| crystal | symmetry | case | method | remark | result | measured |
|---|---|---|---|---|---|---|
| AgCu3Rh3 | Cmcm | - | GGA-PBEsol | - | E_f 0.11 eV per atom | - |
| CuSr2Ba | Cmcm | - | r2SCAN+rVV10 | - | magnitude of CQ(Sr) 8.24 MHz; highest Sr NQR frequency 1.26 MHz; electric field gradient (EFG) Vzz at copper nuclei -3.65 ×10²¹ V/m²; ηQ(Cu) 0.71; magnitude of CQ(Cu) 19.4 MHz; highest Cu NQR frequency 10.5 MHz | - |
| Ga4InPt3Gd2 | Cmc2_1 | - | r2SCAN meta-GGA | - | relative change in magnetic moment per unit volumetric strain, (dM/M)/(dV/V) 0.07; bulk modulus −V(∂P/∂V) 117 GPa | - |
| LiTaO3(11−20)/In(101) interface | - | - | r2SCAN+rVV10 | - | interface spacing 2.22 Å | - |
| orthorhombic Ti2La2O7 | Cmc2_1 | - | r2SCAN meta-GGA | - | modulus of rigidity (G) 71.0 GPa; modulus of elasticity in tension 182 GPa; Poisson's ratio ν 0.28; mass per unit volume 5.78 g/cm3; bulk modulus −V(∂P/∂V) 132 GPa; universal anisotropy index (5G_V/GR + KV/KR − 6) 0.99 | Ti2La2O7 (P21): density 5.6 g/cm³ |
| Sc3Pt2Al | Immm | (100) surface, 7.1 Å film | HSE06 hybrid DFT | - | E_vac − EF 3.46 eV | - |
| U2MnN3 (001) surface | Immm | top layer N, then U | r2SCAN meta-GGA | - | U magnetic moment (topmost sites, within atomic spheres) 1.89 μ_B; Mn magnetic moment (topmost sites, within atomic spheres) 2.36 μ_B | - |
| LaZrO2N | Pnma | - | r2SCAN meta-GGA | - | modulus of rigidity (G) 93.7 GPa; modulus of elasticity in tension 240 GPa; Poisson's ratio ν 0.28; mass per unit volume 6.51 g/cm3; bulk modulus −V(∂P/∂V) 180 GPa; universal anisotropy index (5G_V/GR + KV/KR − 6) 0.27 | - |
| moganite (SiO2) | - | B_Si defect, site (0.17, 0.25, 0.15), multiplicity 8, Wyckoff letter f | r2SCAN with HSE06 band edges | further charges may be stable | emission linewidth at 300 K for electron capture by the 0 charge state 0.95 eV | - |
| UPdGe | Pnma | - | r2SCAN meta-GGA | - | modulus of rigidity (G) 46 GPa; modulus of elasticity in tension 119 GPa | - |
| CoLa6I10 | P-1 | - | r2SCAN+rVV10 | - | average atomic basin volume of lanthanum from Bader analysis 25.0 Å3; average atomic basin volume of cobalt from Bader analysis 32.1 Å3; average atomic basin volume of iodine from Bader analysis 50.8 Å3 | - |
| TbCo9Si4 | I4/mcm | - | r2SCAN meta-GGA | - | DOS(EF) 0.34 per eV per atom | - |
| MoGe | Pm-3m | - | r2SCAN meta-GGA | - | volume per atom 15.0 Å^3/atom | - |
| ZrTlNaCl6 | P-31c | - | r2SCAN+rVV10 | - | formation energy relative to the convex hull 32 meV/atom; E_coh 3.90 eV per atom; mass per unit volume 3.32 g/cm3; ΔHf (incl. SOC) -1.949 eV per atom | - |
| NbAs | Pnma | - | r2SCAN meta-GGA | - | unscreened free-carrier plasma energy ħω_p 2.91 eV; minimum Drude plasma frequency over polarization directions 2.49 eV; lowest bulk plasmon energy 20.92 eV; solar absorptance of an opaque sample 49 %; daylight transmission at 10 nm thickness 24 %; width of the energy range where the principal components of Re ε differ in sign 0.00 eV | - |
| Cs2MnI2Br4 | I4/mmm | - | r2SCAN + spin-orbit coupling | - | mL(Mn) with spins along the c direction 0.030 μ_B; orbital moment μL of Br for spins parallel to the a axis 0.007 μ_B | - |
| BiSnZnSb | R3m | - | r2SCAN+rVV10 | - | modulus of rigidity (G) 18.6 GPa; modulus of elasticity in tension 49.1 GPa; Poisson's ratio ν 0.32; mass per unit volume 6.58 g/cm3; bulk modulus −V(∂P/∂V) 44.4 GPa; universal anisotropy index (5G_V/GR + KV/KR − 6) 0.59 | - |
| Ga3Ni2La5 | Cmcm | - | r2SCAN meta-GGA | - | electric field gradient (EFG) Vzz at nickel nuclei 7.98 ×10²¹ V/m²; ηQ(Ni) 0.07; magnitude of CQ(Ni) 31.3 MHz; highest Ni NQR frequency 15.7 MHz | - |
| Sr6N2OF3 | C2/m | - | r2SCAN meta-GGA | - | electronic DOS in a window of about ±0.4 eV centered on the Fermi energy 0.256 states/eV per atom | - |
| SnPbO3 | R-3 | - | HSE06 hybrid DFT | doubtful: it relaxed to a cell whose proportions differ from the given one's by over 8% | calculated min. direct gap 4.495 eV | SnPbO3 (Fd-3m): band gap 2.8 eV (powder, UV-vis diffuse reflectance) |
| C10H13ClN3O3P | P-1 | - | r2SCAN+rVV10 | - | formation energy relative to the convex hull 268 meV/atom; E_coh 4.70 eV per atom; mass per unit volume 1.56 g/cm3 | - |
| InAs/Zn0.625Cd0.375S0.0625Se0.625Te0.3125 interface, pseudomorphic on InAs(110) | - | - | HSE06 + spin-orbit coupling | - | barrier height for holes going from the first layer to the second layer 0.434 eV; calculated Eg(first layer) 0.300 eV; calculated Eg(second layer) 1.30 eV | - |
| NiZr2P2 | P6_3/mmc | - | HSE06 + spin-orbit coupling | - | undoped a-axis Seebeck coefficient at 300 K -7 μV/K; undoped a-axis Seebeck coefficient at 600 K -14 μV/K; undoped a-axis Seebeck coefficient at 900 K -19 μV/K; Seebeck tensor component Scc at 600 K without doping -21 μV/K; Seebeck tensor component Scc at 900 K without doping -35 μV/K | - |
| Hg3Na6F14 | P3 | - | r2SCAN meta-GGA | - | 5d orbital population per Hg atom (occupied states) 9.7; mercury 5d band centre (filled states only, valence band top at zero) -4.21 eV; 2p orbital population per F atom (occupied states) 5.7; fluorine 2p band centre (filled states only, valence band top at zero) -1.70 eV | - |
| Ca2Ag2SeTeF2 | P4mm | - | PET-MAD-S 1.6 (machine-learned potential) | - | bulk elastic modulus 60 GPa | - |
| Fe5Si3 | P6_3/mcm | - | r2SCAN meta-GGA | - | mass per unit volume 6.61 g/cm3; E_hull (compound itself excluded from the hull) 6 meV/atom; E_coh 4.91 eV per atom; DOS at EF 0.55 per eV per atom | density 6.46 g/cm³ (Mn5Si3 type) |
| SrCaPt3Zn | R3m | at 5 GPa | PET-OMAD-S (machine-learned potential) | - | volume per atom 18.0 Å^3/atom | - |
| Y3Co13Al2 | Cmmm | - | r2SCAN meta-GGA | - | E_f -0.19 eV per atom | - |
| Co4Cu3YO12 | Im-3 | 600 K | r2SCAN+U | - | isotopically pure κph 9.4 W/m-K; isochoric heat capacity per unit volume 4.21 MJ/(m³ K); mode-heat-capacity-weighted average anharmonic linewidth as a percentage of frequency 3.9; force from third-order IFCs as % of that from second-order IFCs at classical thermal displacements 18 | - |
| SnCd3Rb2P4 | Cm | - | r2SCAN+rVV10 | - | E_f -0.36 eV per atom | - |
| InPd14Y | P4/mmm | - | r2SCAN meta-GGA | - | electric field gradient (EFG) Vzz at yttrium nuclei -1.11 ×10²¹ V/m²; ηQ(Y) 0.00; electric field gradient (EFG) Vzz at indium nuclei -0.49 ×10²¹ V/m²; ηQ(In) 0.00; magnitude of CQ(In) 9.23 MHz; highest In NQR frequency 1.54 MHz | - |
| La3Ti2N6 | I4/mmm | - | r2SCAN meta-GGA | - | 5d orbital population per La atom (occupied states) 1.3; barycentre of the filled part of the La 5d band referenced to the Fermi energy -2.33 eV; 4f orbital population per La atom (occupied states) 0.2; barycentre of the filled part of the La 4f band referenced to the Fermi energy -1.49 eV; 3d orbital population per Ti atom (occupied states) 2.2; barycentre of the filled part of the Ti 3d band referenced to the Fermi energy -2.57 eV | - |